Calculated properties

- chalcopyrite CdSnP2 (I-42d): DFT-r2SCAN (remark: no self-trapped carrier was found) stabilisation energy of the self-trapped hole relative to the delocalised hole 0.00 eV
- Mg2AgZn16 (R3m): DFT-r2SCAN bare plasma frequency ω_pl 5.60 eV, rms band velocity at the Fermi level 8.29 ×10⁵ m/s, ρλ 14.0 ×10⁻¹⁶ Ω m², lowest Drude plasma frequency 5.41 eV, Drude plasma energy (maximum over directions) 5.70 eV, electrical resistivity times electron mean free path (ρ·λ) for transport along the best axis 13.8 ×10⁻¹⁶ Ω m²
- ZnSbF5 (Cc): DFT-r2SCAN E above hull 74 meV atom⁻¹, cohesive energy per atom 3.66 eV per atom, D_calc 4.50 g/cm3, energy of formation including the spin-orbit interaction -2.447 eV per atom
- Sr5Bi2OS (P4/mmm): r2SCAN + spin-orbit coupling (remark: The undoped crystal's own electrons and holes change the coefficient by 10 μV/K or more up to 10¹⁸ per cm³ at 900 K, and the second set's often at heavier doping and lower temperature too. Those values hang on the gap, and on giving electrons and holes the same relaxation time. r2SCAN usually makes a gap too narrow) undoped Seebeck coefficient at 600 K 131 uV/K, undoped Seebeck coefficient at 900 K 83 uV/K
- CaGeO3 wollastonite (P-1), Ge on Ca's site, site 2i at 0.26 0.43 0.71: r2SCAN with HSE06 band edges (remark: further charges may be stable) zero-phonon line for hole capture in charge state +1 2.90 eV, average phonon energy for hole capture in charge state +1 52 meV
- F-43m CuCl(110) on F-43m ZnS(110): r2SCAN+rVV10 with HSE06 band edges barrier height for holes going from the film to the substrate 0.911 eV, barrier height for electrons going from the substrate to the film -0.130 eV
- PbCd2S3 (Imm2): DD-RSH-CAM calculated band gap E_g 2.95 eV
- CaScInO4 (Pnma): DFT-HSE06 cell volume per atom 12.1 Å³/atom
- AsBi3P2 (Cm): vdW-DF3-opt2 formation energy from the elements 0.11 eV per atom
- Y3CoIn3Sn2 (P-62m): DFT-r2SCAN bare plasma frequency ω_pl 2.50 eV, rms band velocity at the Fermi level 4.77 ×10⁵ m/s, ρλ 39.2 ×10⁻¹⁶ Ω m², lowest Drude plasma frequency 2.26 eV, Drude plasma energy (maximum over directions) 2.61 eV, electrical resistivity times electron mean free path (ρ·λ) for transport along the best axis 36.2 ×10⁻¹⁶ Ω m²
- La3InS6 (Cmc21): r2SCAN+rVV10 dE_g/dP 0.0 meV/GPa, calculated band-gap deformation potential dE_g/d ln V 0.00 eV, calculated volume deformation potential of the minimum direct band gap 0.78 eV, B 61.3 GPa
- Cd4Zn12Se15 (I-43m): DFT-HSE06 calculated band gap E_g 2.68 eV
- Fe3Ni8 (C2/m): r2SCAN + spin-orbit coupling spin magnetisation 1.40 T
- LuO(IO3) (Pca21): r2SCAN+rVV10 shortest I–O distance 1.83 Å, shortest Lu–O distance 2.17 Å
- 1L-platinum diselenide/1L-W0.5Mo0.5Se2: HSE06 with r2SCAN's spin-orbit shift calculated band gap E_g of the bottom layer 1.76 eV, calculated band gap E_g of the top layer 1.74 eV
- ErAu2Sn (I4/mmm): DFT-PBEsol cell volume per atom 20.7 Å³/atom
- amorphous Sb19Ga13Se68: r2SCAN+D3 (remark: a learned potential made the glass) form. energy -0.249 eV per atom
- YScIr (P-62m): DFT-r2SCAN density of states at the Fermi level with spin-orbit coupling 1.12 per eV per atom, cohesion energy calculated with SO coupling 5.64 eV per atom
- NiZrO3 (R-3): GW (G0W0@r2SCAN) calculated band gap E_g 4.31 eV
- SrNi2V2O8 (I41cd): r2SCAN+U formation energy from the elements -2.29 eV per atom
- CsNb5W4Si18N36 (P-6): DFT-r2SCAN maximum on-site magnetic moment 0.13 μB, J_s 0.01 T, absolute value of the spin polarization at E_F 5 %
- Cu2MoO4 (Fd-3m): DFT (LDA) (remark: doubtful: it includes the strain energy of another functional's geometry) formation energy from the elements -1.38 eV per atom
- CuHg2GaSe4 (I-4): r2SCAN+rVV10 small-sphere absorption in water over the 400–700 nm range 11 μm²/μm³, small-sphere absorption in water over the 700–1350 nm range 2.4 μm²/μm³
- BaAu3Bi (C2/m): r2SCAN+rVV10 DOS at the Fermi level 0.30 per eV per atom
- LaRu3Si2 (P6/mmm): DFT-r2SCAN mean interband ε″ (800–2500 nm) 26
- ZnSe (P63mc), started as P63mc (form 1): SevenNet-l3i5 (machine-learned potential) cell volume per atom 23.7 Å³/atom; vs expt.: ZnSe (F-43m): volume 22.55 Å³/atom (diffraction)
- Ba3Ga2SnGe (Imm2): DFT-r2SCAN shortest Ga–Ga bond length 2.45 Å, shortest Ga–Ge distance 2.64 Å, shortest Ga–Sn distance 2.72 Å, shortest Ba–Ga distance 3.46 Å, shortest Ba–Sn distance 3.56 Å
- BaSrMgSi2O7 (P21), electrons: r2SCAN + spin-orbit coupling 900 K Seebeck coefficient when doped to 1e+18 carriers per cubic centimeter -539 uV/K, 900 K Seebeck coefficient when doped to 1e+19 carriers per cubic centimeter -342 uV/K, 900 K Seebeck coefficient when doped to 1e+20 carriers per cubic centimeter -160 uV/K
- Dy3GaS6 (Cmc21), (110) surface plane, S termination above Dy, from the bulk band edges: DFT-HSE06 (remark: 4f levels left out) surface IP 6.31 eV
- YCuGa2 (Cmcm): DFT-r2SCAN N_4d(E_F) of Y in states/(eV·Y atom) 0.69, N_3d(E_F) of Cu in states/(eV·Cu atom) 0.14, N_4s(E_F) of Ga in states/(eV·Ga atom) 0.055, N_4p(E_F) of Ga in states/(eV·Ga atom) 0.26
- ordered ZnS0.8Te0.2 (I-4m2): Stillinger-Weber (force field) compression modulus 88 GPa
- CuAu2F8 (P-1): r2SCAN+rVV10 Cu spin moment magnitude (with SOC) 0.76 μB, total spin moment M_spin with spin–orbit coupling (SOC) 1.00 μB per formula unit